Computed values

| Crystal | Space group | Case | Method | Remark | Result | experimental value |
|---|---|---|---|---|---|---|
| Sc4MgRu3 | P4/mmm | - | r²SCAN | - | K0 116 GPa | - |
| Sc2SeS2 | Immm | - | r2SCAN+rVV10 | - | lattice thermal conductivity along the most conductive direction at 300 K (BTE, r2SCAN) 13.30 W m-1 K-1 | - |
| amorphous Si52Ca30Al18 oxide | - | - | r²SCAN | a learned potential made the glass | static dielectric constant 6.966 | - |
| Nb5Te4 | I4/m | +3.38% shear strain between [001] and [100] | r²SCAN | - | mean NN distance 2.806 Å; shortest center-to-vertex distance in the Te coordination polyhedron 2.790 Å; d_max from Te to its first coordination shell 3.019 Å | - |
| C30H30N2O16Y2 | P-1 | - | r2SCAN+rVV10 | - | electron m* at 14° relative to [11−1] 34 m₀ | - |
| MnAgIn2Te4 | I-42m | - | GGA-PBEsol | - | density of states N(E) averaged over approximately EF ± 0.2 eV 0.356 states/eV per atom; degree of spin polarisation around EF -75.89 %; shear modulus (VRH average) 10.07 GPa; VRH Young's modulus 27.77 GPa; elastic tensor component C11 49.53 GPa; elastic tensor component C12 32.42 GPa | - |
| ScZrTi2P2 | I4mm | - | r²SCAN | - | largest local spin moment inside an integration sphere 0.39 μ_B | - |
| ZrMo2SiC4 | P3m1 | (11-20) slab, thickness t = 6.8 Å | HSE | doubtful | calculated E_gap 0.3 eV | - |
| Au2Sb2TeSe | Cc | - | r2SCAN+rVV10 | - | formation energy -0.1 eV atom⁻¹ | - |
| alpha-quartz silicon(IV) oxide | P3221 | 300 K | r²SCAN | - | lattice heat conductivity 6.4 W m-1 K-1; lattice thermal conductivity without isotope scattering 6.5 W m-1 K-1; lattice thermal conductivity κL for 100 nm grains 5.2 W m-1 K-1; lattice thermal diffusivity 3.3 mm²/s; volumetric heat capacity at constant volume 1.94 MJ/(m³ K); heat-capacity-weighted phonon–phonon linewidth in per cent of frequency 1.8 | thermal conductivity 7.1 W/(m K) (quartz, approximate value for rock-forming mineral) |
| TaSi2C3 | P3m1 | -1% uniaxial strain along [0001] | MACE-MPA-0 (machine-learned potential) | - | lowest zone-center optical phonon frequency (negative if imaginary) 112.8 1/cm | - |
| BaPtSbO6 | P312 | - | r²SCAN | - | D(EF) 0.14 per eV per atom | - |
| β-Ga2O3 (100) covered by RhTe2 | - | - | r²SCAN | - | interface energy per unit area 1.11 J m⁻² | - |
| thorium nitride iodide | P4/nmm | - | optB88-vdW+U | - | calculated E_gap 2.6 eV | - |
| cubic diindium trioxide | - | Sn–C complex (Sn_{In}–C_{O}) | HSE | C_O–Sn_In(+7) has rearranged away from the named sites; C_O–Sn_In(+7) may not be converged | net spin magnetic moment ms at defect charge +7 0 μ_B | - |
| rhombohedral elemental selenium | R-3 | - | HSE06+D3 | - | mean atomic volume 30 Å^3/atom | volume 27.51 Å³/atom (diffraction) |
| Cu2Au8Sn | Cmmm | - | r²SCAN | - | principal EFG component Vzz at the Cu site 1.09 ×10²¹ V/m²; Cu quadrupolar asymmetry parameter ηQ 0.84; magnitude of the Cu quadrupole coupling constant 5.78 MHz; highest pure quadrupole resonance frequency of copper 3.21 MHz; principal EFG component Vzz at the Sn site 12.0 ×10²¹ V/m²; Sn quadrupolar asymmetry parameter ηQ 0.72 | - |
| muriate of potash | - | - | LAK | - | calculated smallest direct band-gap energy Eg,dir 5.83 eV | band gap 8.6 eV (rocksalt, 80 K, direct, Γ15(3/2)-Γ1 interband threshold, optical absorption) |
| Sc3Ir4Si4 | Immm | - | r²SCAN | - | ρλ along the worst axis 36.0 ×10⁻¹⁶ Ω m² | - |
| K2CuTaSe4 | Fddd | - | r2SCAN+rVV10 shifted to the HSE06 gap | - | n(0) 2.29; high-frequency relative permittivity 5.23; RI at 589 nm 2.46; optical birefringence (λ → ∞) 0.177; 589 nm birefringence 0.236; Abbe number 8.7 | - |
| MnFeAl2 | Cmcm | - | HSE | - | calculated E_gap 0.0 eV | - |
| LiTi2N3 | Immm | - | r²SCAN | - | principal EFG component Vzz at the Li site -0.127 ×10²¹ V/m²; Li quadrupolar asymmetry parameter ηQ 0.17; magnitude of the Li quadrupole coupling constant 0.123 MHz; highest pure quadrupole resonance frequency of lithium 0.062 MHz; principal EFG component Vzz at the Ti site 1.59 ×10²¹ V/m²; Ti quadrupolar asymmetry parameter ηQ 0.34 | - |
| Al3AsSe3 | Cm | 600 K | r2SCAN+rVV10 | - | median phonon group velocity (heat-carrying modes, κ_max direction) 1.7 km/s; median τph (heat carriers, highest-κ direction) 8.6 ps | - |
| P4/nmm HfSiS(001) on Pnma TlF3(010) | - | - | r2SCAN+rVV10 | this method failed a lab check: work of separation | work of interfacial separation 1.57 J m⁻² | - |
| Au3TiTe4 | P-43m | - | r²SCAN | - | λ 0.75; Σλ_ν/λ for the three lowest phonon branches (ν = 1–3) 22 %; critical temperature for superconductivity 2.0 K; anisotropic superconducting transition temperature 2.1 K; Tc (McMillan) 2.3 K; Allen–Dynes Tc 2.4 K | - |
| Ca4IrBi | C2/c | - | HSE | - | calculated E_gap 0.0 eV | - |
| Ba2LaTaO6 | C2/m | vacancy on the Ta sublattice (V_{Ta}) | r2SCAN with HSE06 band edges | further charges may be stable | trap level Et − Ev (3−/4−) 2.34 eV; trap depth Ec − Et (3−/4−) 2.76 eV; trap level Et − Ev (4−/5−) 2.35 eV; trap depth Ec − Et (4−/5−) 2.75 eV | - |
| In5GaF8 | I-4 | - | r²SCAN | has imaginary modes | lowest phonon frequency ω_min (imaginary shown as negative) -35 1/cm; highest phonon frequency ω_max 624 1/cm; highest Γ-point LO phonon wavenumber 623 1/cm | - |
| Bi2TeO6 (010)/Cu2ZnGeS4 (001) interface | - | - | r2SCAN+rVV10 with HSE06 band edges | - | valence band offset Ev(Bi2TeO6) − Ev(Cu2ZnGeS4) -2.00 eV; conduction band offset Ec(Bi2TeO6) − Ec(Cu2ZnGeS4) -0.696 eV | - |
| Zn3In2Se6 | R3 | substitutional Co impurity at the Zn site (Co_{Zn}) | r2SCAN+rVV10 with HSE06 band edges | - | no. of unpaired e⁻ (charge +1) 4; no. of unpaired e⁻ (charge 0) 3 | - |
| Ni3Fe2Sb(PO4)6 | R3 | - | r2SCAN+U | - | distance between the nearest phosphorus and oxygen atoms 1.48 Å; distance between the nearest antimony and oxygen atoms 1.92 Å; distance between the nearest nickel and oxygen atoms 1.94 Å; distance between the nearest iron and oxygen atoms 1.97 Å | - |
| CI2Se4 | Pna21 | - | DFT-LDA | - | effective mass of electrons 0.45 m₀ | - |